Calculated properties

r2SCAN gives AlTbTeO₆ (P312, no. 149) (remark: 4f levels left out) a ΔE_hull of 0.0 meV per atom, a D_calc of 6.32 g/cm³ and a DFT+SOC formation energy of -2.588 eV/atom. WC gives Pd₆Ge₂S (P6̄2m, no. 189) an electronic density of states near the Fermi level (within about 0.2 eV) of 0.374 states/eV per atom. r2SCAN gives an In₄Cd₈Ag₄TeSe₁₅(112̄) slab (Pm, no. 6) a γ_surf of 0.4 J m-2. r2SCAN gives CaY4Si3O13 (P63) a Ca-projected ⟨ω_ph⟩ of 214 cm-1, an Y-projected ⟨ω_ph⟩ of 181 cm-1, a Si-projected ⟨ω_ph⟩ of 604 cm-1 and an O-projected ⟨ω_ph⟩ of 469 cm-1. r2SCAN predicts that Ni2IrSn4 (C2/m) has an unscreened Drude plasma energy of 4.87 eV, a lowest principal unscreened plasma frequency of 3.38 eV, an energy of the lowest-lying plasmon of 15.50 eV, a fraction of incident sunlight absorbed by an opaque specimen of 44 %, a luminous transmittance T_lum for a 10 nm thin film of 25 % and an energy width ΔE of the hyperbolic window of 0.00 eV. r2SCAN gives LiH2As3O9 (P21/c) a NN H–O separation of 0.98 Å, a NN As–O separation of 1.63 Å and a NN Li–O separation of 1.97 Å. PBEsol gives GaMn₆Ge (I4̄m2, no. 119) (remark: the magnetic order is undecided) a net spin moment of 0.0 μB per atom. r²SCAN+rVV10 gives anti-Ruddlesden-Popper Ca4Sb2O (I4/mmm) an elastic stiffness constant C11 of 116 GPa, an elastic stiffness constant C12 of 26.5 GPa, an elastic stiffness constant C13 of 29.0 GPa, an elastic stiffness constant C33 of 99.2 GPa, an elastic stiffness constant C44 of 32.0 GPa and an elastic stiffness constant C66 of 46.7 GPa. r2SCAN gives tellurohauchecornite (Ni₉BiTeS₈) (remark: With all its spins parallel, the crystal lies 4.4 meV per spin above this order in r2SCAN, which is far less than in the model. So its spins don't follow the model, and none of these values can be relied on) a Neel temperature of 137 K, a molecular-field ordering temperature of 185 K, a Θ_CW of -158 K, a magnon band width of 209 meV and a largest spin-wave velocity of 72 km s⁻¹. r2SCAN predicts that Sr2Pt4ZnGe3 (P-4m2) has an electric field gradient V_zz at Sr of -1.08 ×10²¹ V/m², an electric field gradient asymmetry η at the strontium nucleus of 0.64, a modulus of the strontium nuclear quadrupole coupling e²Qq/h of 7.93 MHz, a highest ν_NQR(Sr) of 1.28 MHz, an electric field gradient V_zz at Zn of 3.16 ×10²¹ V/m² and an electric field gradient asymmetry η at the zinc nucleus of 0.00. HSE06 predicts that BaCa₂P₂O₈ (R3̄, no. 148) has a calculated band gap of 7.5 eV. r²SCAN + SOC predicts that ZrNiRhPt (Pmmm) has a m_orb(Pt) for M ∥ a of 0.026 μB. PBEsol gives AuK₃Cs₂O₂Te (P4̄m2, no. 115) (cell parameters taken from K₃Rb₂AuO₂Te) (remark: doubtful) a harmonic mean of the directional hole effective masses of 1.400 m_0. r²SCAN+U gives murdochite-type Ni6MnO8 (Fm-3m) an average linear thermal expansivity at room temperature from a full QHA calculation with r2SCAN+U of 9.4 ×10⁻⁶ K⁻¹ and a fraction of the positive contribution to thermal expansion canceled by modes with negative Grüneisen parameters at room temperature (r2SCAN+U) of 0.00 %. HSE06 gives the (010) surface of BiPO4 (P21/m) (ending in O over BiPO2, from the bulk band edges) a conduction band minimum below the vacuum level of 3.1 eV. r²SCAN+rVV10 predicts that BiAgSrCl₆ (P3̄1c, no. 163) has a n(Ag 4d) per atom summed over filled states of 9.9, a silver 4d band centre (filled states only, valence band top at zero) of -1.52 eV, a n(Bi 6s) per atom summed over filled states of 2.0, a bismuth 6s band centre (filled states only, valence band top at zero) of -9.45 eV, a n(Bi 6p) per atom summed over filled states of 1.8 and a n(Cl 3p) per atom summed over filled states of 5.6. r²SCAN with hybrid band edges predicts that a 4H-SiC channel with an amorphous Al₀.₇Be₀.₃O₁.₃₅ dielectric (remark: a learned potential made the glass) has a hole tunneling barrier of 3.117 eV. TPSS predicts that RuS2 (P63/mmc) has an electronic density of states near the Fermi level (within about 0.2 eV) of 0.853 states/eV per atom. r2SCAN predicts that VHf₂B₆ (P6/mmm, no. 191) has a NN B–B separation of 1.75 Å, a NN V–B separation of 2.44 Å and a NN Hf–B separation of 2.47 Å. r2SCAN gives SnGa₂Ba₃O₈ (P3̄m1, no. 164) an electric field gradient V_zz at Ga of -10.1 ×10²¹ V/m², an electric field gradient asymmetry η at the gallium nucleus of 0.00, a modulus of the gallium nuclear quadrupole coupling e²Qq/h of 41.7 MHz, a highest ν_NQR(Ga) of 20.8 MHz, an electric field gradient V_zz at Sn of -1.15 ×10²¹ V/m² and an electric field gradient asymmetry η at the tin nucleus of 0.00. PBEsol gives MnSe (manganese selenide) (I4̄m2, no. 119) a volume of 23 Å3/atom. Measurements on MnSe (P63mc) find a volume of 24.70 Å³/atom (diffraction). r2SCAN predicts that Ga₃Pt₄Sr₂As (P4̄m2, no. 115) has a modulus of the arsenic nuclear quadrupole coupling e²Qq/h of 53.2 MHz and a highest ν_NQR(As) of 26.6 MHz. r²SCAN+rVV10 gives Ag3BiSe3 (R-3) a n(Ag 4d) per atom summed over filled states of 9.8, a silver 4d band centre (filled states only, valence band top at zero) of -3.77 eV, a n(Bi 6s) per atom summed over filled states of 2.0, a bismuth 6s band centre (filled states only, valence band top at zero) of -10.48 eV, a n(Bi 6p) per atom summed over filled states of 2.3 and a n(Se 4p) per atom summed over filled states of 4.7. Meep, on r²SCAN with the gap of HSE06 gives ReSc₆O₁₂ (R3̄, no. 148) a 248 nm extinction ratio as a wire-grid polarizer of 18.1 dB and a WGP transmittance at 248 nm of 54 %.